{"formula": "HgAl2Te4 (P-42m, Z = 1)", "source": "lab-measured", "cell volume [Å³]": 217.8}
{"formula": "CuC5O2N3H5I (P21/c, Z = 4, 298 K, diffraction)", "source": "lab-measured", "cell volume [Å³]": 827.6}
{"formula": "NH4ClO2 (tetragonal, P-421m, 16 atoms per cell, single crystal, 297 K)", "source": "lab-measured", "cell volume [Å³]": 154.7}
{"formula": "TiBe2 (MgCu2 type, Fd-3m, 24 atoms per cell)", "source": "lab-measured", "cell volume [Å³]": 268.5}
{"formula": "C8H7NO3 (Pc, Z = 2, 293 K, diffraction)", "source": "lab-measured", "cell volume [Å³]": 367.8}
{"formula": "C3H6O4N3Cl (Cmc21, 68 atoms per cell, 293 K, diffraction)", "source": "lab-measured", "cell volume [Å³]": 695.5}
{"formula": "Ba3MgTa2O9 (trigonal, P-3m1, 15 atoms per cell)", "source": "lab-measured", "cell volume [Å³]": 204.6}
{"formula": "Nb4GaSe8 (F-43m, Z = 4, diffraction)", "source": "lab-measured", "cell volume [Å³]": 1131}